DFT results

compound	symmetry	case	method	remark	magnetic moment [μB per atom]	measured
Y2NiS5	P2_1/m	-	r²SCAN+rVV10	-	0.00	-
ZnSiO3	P6_3/mmc	-	r2SCAN meta-GGA	-	0.00	-
AlVO3	P-1	-	r²SCAN+U	-	0.00	-
FeMn3Pd3	P1	-	DFT-LDA	-	0.00	-
CoPdSn4	P4/mmm	-	r2SCAN meta-GGA	the magnetic order is undecided	0.00	-
La3Y2Ge3	P6_3/mcm	-	r2SCAN meta-GGA	the magnetic order is undecided	0.31	-
Sc8AlC4	I4/m	-	r2SCAN meta-GGA	-	0.14	-
Mn2FeSn	F-43m	-	DFT-LDA	-	1.89	Mn2FeSn (alloy, P63/mmc): saturation moment per atom 1.045 μB (5 K, neutron powder diffraction)
LiMgVF6	P4_2nm	-	r²SCAN+U	-	0.22	-
Pu2BrF4	R-3m	-	r²SCAN+U	-	1.57	-
Ti2PoO6	P-1	-	HSE06 hybrid DFT	-	0.00	-
Ir2Si3	P63/mmc	-	r2SCAN meta-GGA	-	0.00	-
Ag2MoBr6	R-3	uniaxially strained by +1% along [11-20]	BEEF-vdW	-	0.22	-
ordered Mg0.4Cd0.2Zn0.4S	I-4m2	-	r2SCAN meta-GGA	-	0.00	-
ScZr3N3	Cm	-	DFT (PBEsol)	-	0.00	-
IrPd4Pt15	P4/mmm	-	r2SCAN meta-GGA	-	0.19	-
SrZr3C2N2	R-3m	-	r2SCAN meta-GGA	-	0.00	-
Co5Pt6Cu	-	(010) film, about 11 Å thick ({110} on the underlying tetragonal axes)	HSE06 hybrid DFT	doubtful: the cells may be in different spin or electronic states, so their differences needn't come from the stated change	1.14	-
BaSrCaFeSe6	P4_2/mmc	-	HISS	-	0.10	-
MgInGa2	P4/mmm	-	r2SCAN meta-GGA	-	0.00	-
Rb2ScNp3O12	R-3m	-	r2SCAN meta-GGA	-	0.00	-
ordered TbNi3Ga0.5Al4.5	P6/mmm	-	DFT (PBEsol)	4f moments left out	0.00	-
Ti4CoCu	P4/mmm	under biaxial strain of +0.5% in the (110) plane	SCAN+rVV10	-	0.13	-
Fe2CoSi	F-43m	same cell size and shape as Fe2CoGe	r2SCAN meta-GGA	-	1.44	unstrained Fe2CoSi (F-43m): saturation moment per atom 1.3 μB (polycrystal, 1.8 K, SQUID magnetometry)
Ti3Fe2Co	P4/mmm	-	r2SCAN meta-GGA	-	0.18	-
VCrTi2Ta2C6	C2	-	r²SCAN+rVV10	doubtful	0.10	-
CsRuPtGe2	I-4m2	-	revTPSS	-	0.00	-
K3SbSeS3	R3c	-	r²SCAN+rVV10	-	0.00	-
YAg3Co4O12	Im-3	-	r²SCAN+U	-	0.00	-
BaPdAl2O5	Ama2	-	r2SCAN meta-GGA	-	0.00	-
SrF2	P4/nmm	-	r2SCAN meta-GGA	-	0.00	-
Mn5Rh6Sn	Immm	-	r2SCAN meta-GGA	-	0.00	-